Laboratory data

In the laboratory, CeRhSi3 (I4mm, 10 atoms per cell) shows a unit-cell volume of 175.7 Å³.

In the laboratory, GdCo5 (CaCu5 type, P6/mmm, 6 atoms per cell, polycrystal, X-ray diffraction) shows a unit-cell volume of 85.15 Å³.

In the laboratory, Ba2NaOsO6 (Fm-3m, 40 atoms per cell, time-of-flight neutron powder diffraction) shows a unit-cell volume of 567.9 Å³.

According to lab measurements, YGa2 (P6/mmm, Z = 1, diffraction) has a unit-cell volume of 63.31 Å³.

In the laboratory, H2O (C2221, Z = 8, diffraction) shows a unit-cell volume of 195.2 Å³.

According to lab measurements, UO (rock salt, Fm-3m, 8 atoms per cell, sample also contained U) has a unit-cell volume of 118.4 Å³.

According to lab measurements, Rh (Fm-3m, 4 atoms per cell) has a unit-cell volume of 54.79 Å³.

In the laboratory, Ba3SbN (P63/mmc, Z = 2, Guinier powder XRD) shows a unit-cell volume of 326.6 Å³.

In the laboratory, CeCuSi (P63/mmc, Z = 2, diffraction) shows a unit-cell volume of 122.6 Å³.

According to lab measurements, TeO3 (R-3c, hexagonal axes, Z = 6, powder X-ray diffraction) has a unit-cell volume of 270.7 Å³.

In the laboratory, C10H11O3 (C2, Z = 4, 293 K, diffraction) shows a unit-cell volume of 854.3 Å³.

In the laboratory, Nb3Au (Pm-3n, 8 atoms per cell, diffraction) shows a unit-cell volume of 141.8 Å³.

In the laboratory, SrFI (PbFCl type, P4/nmm, Z = 2) shows a unit-cell volume of 159.8 Å³.

In the laboratory, ErInAu2 (Fm-3m, 16 atoms per cell, diffraction) shows a unit-cell volume of 323.4 Å³.

In the laboratory, GdNi4In (MgCu4Sn type, F-43m, 24 atoms per cell) shows a unit-cell volume of 351.7 Å³.

According to lab measurements, Sr2CuO2Cl2 (K2NiF4-type body-centred tetragonal, I4/mmm, Z = 2, 300 K, neutron diffraction) has a unit-cell volume of 246.3 Å³.